Calculated properties

Ca5PdAg4 (P4/mmm); PBEsol; density of states within about 0.2 eV of the Fermi energy: 0.594 states/eV per atom; arithmetic mean of the Voigt and Reuss shear moduli: 19.88 GPa; isotropic Young's modulus in the Voigt–Reuss–Hill (VRH) scheme: 51.96 GPa; second-order elastic constant C11: 67.57 GPa; second-order elastic constant C12: 32.66 GPa; second-order elastic constant C13: 35.74 GPa
MoAs (P-6m2), -2% uniaxial strain along [0001]; r2SCAN; density of states within about 0.2 eV of the Fermi energy: 0.468 states/eV per atom; average v_F: 5.253 10⁵ m/s; orientationally averaged unscreened plasma frequency: 4.892 eV; basal-plane Drude plasma energy ħω_p: 4.670 eV; c-axis Drude plasma frequency: 5.310 eV; orientation-averaged ρλ product: 12.46 10⁻¹⁶ Ω m²
V5RhIn2 (P-4m2); SCAN; density of states within about 0.2 eV of the Fermi energy: 0.615 states/eV per atom
RuNiAgAl2 (I4mm), +0.75% (001) biaxial strain; optB86b-vdW; density of states within about 0.2 eV of the Fermi energy: 0.408 states/eV per atom; energy difference ΔE with respect to the unstrained lattice: 1.051 meV per atom; average in-plane stress (tensile positive): 1.683 GPa
TiN (P-6m2), on the lattice of MoN; r2SCAN; density of states within about 0.2 eV of the Fermi energy: 0.241 states/eV per atom; average v_F: 3.548 10⁵ m/s; spin polarization P close to the Fermi level: 0.74 %; arithmetic mean of the Voigt and Reuss shear moduli: 166.6 GPa; isotropic Young's modulus in the Voigt–Reuss–Hill (VRH) scheme: 404.4 GPa; second-order elastic constant C11: 523.8 GPa [expt.: unstrained TiN (Fm-3m): shear modulus 210 GPa (polycrystal, 298 K), Young's modulus 345 GPa]
Ir7Rh2 (P-31m); AM05; density of states within about 0.2 eV of the Fermi energy: 0.993 states/eV per atom
Gd3YO (Pm-3m), P = 0.5 GPa; HSE06; density of states within about 0.2 eV of the Fermi energy: 0.482 states/eV per atom; spin polarization P close to the Fermi level: 35.82 %; maximum site-projected spin moment: 7.189 μ_B
MnFe4 (C2/m), +3.6% (001) biaxial strain; PBEsol; density of states within about 0.2 eV of the Fermi energy: 0.913 states/eV per atom; spin polarization P close to the Fermi level: 39.40 %; maximum site-projected spin moment: 2.283 μ_B; energy difference ΔE with respect to the unstrained lattice: 36.45 meV per atom; average in-plane stress (tensile positive): 14.27 GPa
Ti2MoCu (P4/mmm); SCAN; density of states within about 0.2 eV of the Fermi energy: 0.949 states/eV per atom; average v_F: 3.282 10⁵ m/s
SrY3Mg4 (P4/mmm), on the lattice of SrCa3Mg4; mBEEF; density of states within about 0.2 eV of the Fermi energy: 0.994 states/eV per atom
LaFeSb2 (P4/nmm); AM05 (remark: not the ground state; doubtful); density of states within about 0.2 eV of the Fermi energy: 0.771 states/eV per atom
PtCu5 (P2/m); PBEsol; density of states within about 0.2 eV of the Fermi energy: 0.323 states/eV per atom; arithmetic mean of the Voigt and Reuss shear moduli: 64.41 GPa; isotropic Young's modulus in the Voigt–Reuss–Hill (VRH) scheme: 173.3 GPa; polycrystalline Poisson's ratio ν (Hill average): 0.345; longitudinal sound velocity v_l (polycrystalline): 4.819 km s⁻¹; aggregate shear-wave velocity V_S: 2.341 km s⁻¹
1T-HfTe2, +2.25% [1-100]/[11-20] shear strain; rev-vdW-DF2; density of states within about 0.2 eV of the Fermi energy: 0.291 states/eV per atom; average v_F: 4.615 10⁵ m/s; energy difference ΔE with respect to the unstrained lattice: 1.397 meV per atom; shear stress σ_s: 0.687 GPa
TaC2 (P6/mmm); vdW-DF-C09; density of states within about 0.2 eV of the Fermi energy: 0.448 states/eV per atom; average v_F: 7.827 10⁵ m/s
AgInSeTe (R3m), +1.2% (0001) biaxial strain; r2SCAN; density of states within about 0.2 eV of the Fermi energy: 0.247 states/eV per atom; energy difference ΔE with respect to the unstrained lattice: 2.155 meV per atom; average in-plane stress (tensile positive): 0.947 GPa
SrMgAg2In2 (P-3m1), +1% (0001) biaxial strain, out-of-plane dimension fixed; PBEsol; density of states within about 0.2 eV of the Fermi energy: 0.434 states/eV per atom; average in-plane stress (tensile positive): 1.477 GPa
CuNb2Sb3 (P-4m2), +1.5% uniaxial strain along [001]; HSE06; density of states within about 0.2 eV of the Fermi energy: 0.447 states/eV per atom; energy difference ΔE with respect to the unstrained lattice: 3.157 meV per atom; uniaxial stress (tension positive): 2.950 GPa
V3Ru (Immm), same cell size and shape as Nb3Ru; optB88-vdW; density of states within about 0.2 eV of the Fermi energy: 0.959 states/eV per atom; average v_F: 3.192 10⁵ m/s
Rh2CuAl (Fm-3m); LAK; density of states within about 0.2 eV of the Fermi energy: 0.823 states/eV per atom; average v_F: 4.194 10⁵ m/s
VMoPd (P4/nmm); r2SCAN; density of states within about 0.2 eV of the Fermi energy: 0.868 states/eV per atom
Na3N (Pm-3m); TM; density of states within about 0.2 eV of the Fermi energy: 0.724 states/eV per atom; average v_F: 1.261 10⁵ m/s
Cu5AgSi (P4/mmm), same cell size and shape as Pd5AgSi; MS-PBEl; density of states within about 0.2 eV of the Fermi energy: 0.394 states/eV per atom
Ba2MnMoO6 (I4/m), on the lattice of Sr2MnMoO6; PBEsol (remark: doubtful); density of states within about 0.2 eV of the Fermi energy: 0.295 states/eV per atom; spin polarization P close to the Fermi level: -60.28 %; maximum site-projected spin moment: 1.740 μ_B [expt.: Ba2MnMoO6 (Fm-3m): ordered moment 3.87 μB (for Mn, in a non-collinear model, at 1.5 K, by neutron diffraction, on a powder)]
MgCuZn2O4 (I-42m), P = 2 GPa; BEEF-vdW; density of states within about 0.2 eV of the Fermi energy: 0.664 states/eV per atom; spin polarization P close to the Fermi level: -98.25 %; maximum site-projected spin moment: 0.555 μ_B
Ta4Nb5 (P-3m1); PBEsol; density of states within about 0.2 eV of the Fermi energy: 1.364 states/eV per atom
Mg2Sc2Cu3Zn (P-4m2); PBEsol; density of states within about 0.2 eV of the Fermi energy: 0.631 states/eV per atom; arithmetic mean of the Voigt and Reuss shear moduli: 42.64 GPa; isotropic Young's modulus in the Voigt–Reuss–Hill (VRH) scheme: 109.6 GPa; second-order elastic constant C11: 156.2 GPa; second-order elastic constant C12: 30.41 GPa; second-order elastic constant C13: 68.93 GPa
PdNi2B (Cmcm), -1% (001) biaxial strain; WC; density of states within about 0.2 eV of the Fermi energy: 0.626 states/eV per atom
Ti3Cu4SiGe (P-6), same cell size and shape as Hf3Cu4SiGe; vdW-DF-C09; density of states within about 0.2 eV of the Fermi energy: 0.527 states/eV per atom
ordered In0.5Ga0.5 (Cmcm), same cell size and shape as InAl; GAM; density of states within about 0.2 eV of the Fermi energy: 0.383 states/eV per atom; average v_F: 12.38 10⁵ m/s
GdCu2In (Fm-3m), (110) surface, d_slab = 4.6 Å; r2SCAN; density of states within about 0.2 eV of the Fermi energy: 0.619 states/eV per atom; spin polarization P close to the Fermi level: 33.35 %; maximum site-projected spin moment: 6.911 μ_B
TiTaSi (P4/nmm); HISS; density of states within about 0.2 eV of the Fermi energy: 0.396 states/eV per atom
ZrTiCo2 (Fm-3m); PBEsol; density of states within about 0.2 eV of the Fermi energy: 1.233 states/eV per atom; average v_F: 3.021 10⁵ m/s; spin polarization P close to the Fermi level: -4.16 %; arithmetic mean of the Voigt and Reuss shear moduli: 34.00 GPa; isotropic Young's modulus in the Voigt–Reuss–Hill (VRH) scheme: 94.82 GPa; second-order elastic constant C11: 190.6 GPa